r2SCAN+rVV10 predicts that SiBON glass (30.6 at.% Si, 8.1 at.% B, 36.7 at.% O and 24.5 at.% N) (remark: a learned potential made the glass) has a longitudinal sound speed cL of 7.83 km/s and a shear wave velocity of 4.53 km/s.
DFT-LDA predicts that Mg3Cd [P63/mmc, No. 194] has a longitudinal acoustic velocity (vL) of 4.60 km/s, a shear wave velocity of 2.53 km/s and a Debye temperature of 307 K. In experiments on Mg3Cd (P63/mmc), the Debye temperature is 290 K (measured at about half the Debye temperature).
r2SCAN+rVV10 gives rock-salt lithium fluoride a longitudinal acoustic velocity (vL) of 7.65 km/s, a shear wave velocity of 4.68 km/s and a Debye temperature of 773 K. When it is measured, the longitudinal speed of sound is 7.144 km/s (rock salt, 295 K, adiabatic, Hill average from single-crystal constants, ultrasonic pulse), the transverse speed of sound is 4.31 km/s and the Debye temperature is 735 K (cubic).
r2SCAN+rVV10 gives SiBON glass (35.7 at.% Si, 4 at.% B, 25.9 at.% O and 34.4 at.% N) (remark: a learned potential made the glass) a longitudinal sound speed cL of 8.79 km/s and a shear wave velocity of 5.06 km/s.
r2SCAN+rVV10 gives SiLaBON glass (27 at.% Si, 6.8 at.% La, 4.2 at.% B, 45.3 at.% O and 16.8 at.% N) (remark: a learned potential made the glass) a longitudinal sound speed cL of 5.72 km/s and a shear wave velocity of 3.32 km/s.
vdW-DF2 gives α-stannous sulfide a longitudinal acoustic velocity (vL) of 2.84 km/s, a shear wave velocity of 1.62 km/s and a Debye temperature of 168 K. In the lab, SnS (Pnma) shows a longitudinal speed of sound of 3715 m/s (ultrasonic pulse echo), a transverse speed of sound of 1701 m/s, or 1.701 km/s (ultrasonic pulse echo) and a Debye temperature of 190 K (effective lattice temperature seen by Sn, high-temperature region, 119Sn Mössbauer recoil-free fraction).
RPBE gives potassium iodide [Fm-3m, No. 225] a longitudinal acoustic velocity (vL) of 2.34 km/s, a shear wave velocity of 1.34 km/s and a Debye temperature of 118 K. When it is measured, the longitudinal speed of sound is 2.54 km/s (rock salt, single crystal, 298 K, Hill average of single-crystal constants, ultrasonic pulse), the transverse speed of sound is 1.375 km/s (rock salt, single crystal, 300 K, Hill average of single-crystal constants, ultrasonic pulse) and the Debye temperature is 130.8 K (NaCl structure, from elastic constants, near 0 K).
r2SCAN+rVV10 gives niobium silicon oxide glass (Si/(Nb+Si) = 0.06) (remark: a learned potential made the glass) a longitudinal sound speed cL of 4.24 km/s and a shear wave velocity of 2.39 km/s.
vdW-DF2 predicts that YAG (yttrium aluminium garnet) [Ia-3d, No. 230] has a longitudinal acoustic velocity (vL) of 8.33 km/s, a shear wave velocity of 4.88 km/s and a Debye temperature of 714 K. Experimentally, it has a longitudinal speed of sound of 8.6 km/s (Voigt-Reuss-Hill average of measured elastic constants), a transverse speed of sound of 5.03 km/s (garnet, single crystal) and a Debye temperature of 750 K (single crystal).